Computed values

Compound & Symmetry & Case & Method & Remark & Result & measured \\
\hline
rubidium hexachloroplumbate(IV) (Rb$_2$PbCl$_6$) & Fm-3m & - & r2SCAN+U & - & density 3.60 g cm⁻³; decomposition energy ΔE$_d$ (compound minus competing phases) -48 meV per atom & - \\
BaCuSi2O6 & P2/m & - & r²SCAN & - & density 3.98 g cm⁻³; cohesive energy per atom 5.79 eV atom⁻¹ & - \\
AgTe$_2$ & P2$_1$/c & wavelength: 633, thickness: 10 & r2SCAN+rVV10 & - & avg. imaginary dielectric constant from band-to-band transitions (800–2500 nm) 45.8 & - \\
K2FeVO5 & P21 & - & r2SCAN+U & - & largest local moment 3.69 μ_B; magnetization 0.00 T; FM stabilisation energy against the most favourable competing order -199 meV per magnetic atom & - \\
matlockite-type bismuth(III) oxybromide & - & - & PBE & - & magnetization M 0.00 Bohr magnetons per atom & - \\
L12 Pt$_3$Sc & Pm-3m & +1.5% uniaxial deformation along [001] & PET-MAD-S 1.6 (machine-learned potential) & - & average volume per atom 15.9 Å3/atom & unstrained Pt3Sc (Pm-3m): volume 15.45 Å³/atom (diffraction) \\
Al & Fm-3m & +0.5% biaxial strain in the (110) plane & PBE+D3(BJ) & - & N(E) within ~0.2 eV of E$_F$ 0.397 states/eV per atom; average Fermi velocity 14.32 10⁵ m/s; ħω_p (directional average) 12.39 eV; product of resistivity and electron mean free path, averaged over directions 5.053 10⁻¹⁶ Ω m² & unstrained Al (Fm-3m): plasma energy 14.76 eV (Drude fit to measurements, epsilon infinity taken as 1), product of resistivity and mean free path 7.6 10⁻¹⁶ Ω m² (single crystal, by Fuchs' model, residual resistivity against thickness) \\
VLi$_2$Na$_4$O$_5$ & Cmcm & - & r²SCAN & - & maximum spin magnetic moment on a single atom 0.980 μ_B & - \\
Ru$_4$MnSi$_3$ & P4/mmm & - & PBE & - & average volume per atom 12.8 Å3/atom & - \\
dilute Sb in Ag (415 °C, −1.4 GPa) & - & - & PBEsol barriers and modes in the five-frequency model & positive pressure is hydrostatic tension & log base 10 of the solute diffusivity in square centimeters per second -14.24 & - \\
Co$_2$Cs$_8$S$_5$I$_3$ & Cm & - & r2SCAN+rVV10 & - & average volume per atom 41.1 Å3/atom & - \\
RhRu$_3$Ti$_2$Si$_2$ & Pn-3m & - & r²SCAN & - & density 8.68 g cm⁻³; cohesive energy per atom 6.30 eV atom⁻¹; Fermi-level density of states 0.30 per eV per atom & - \\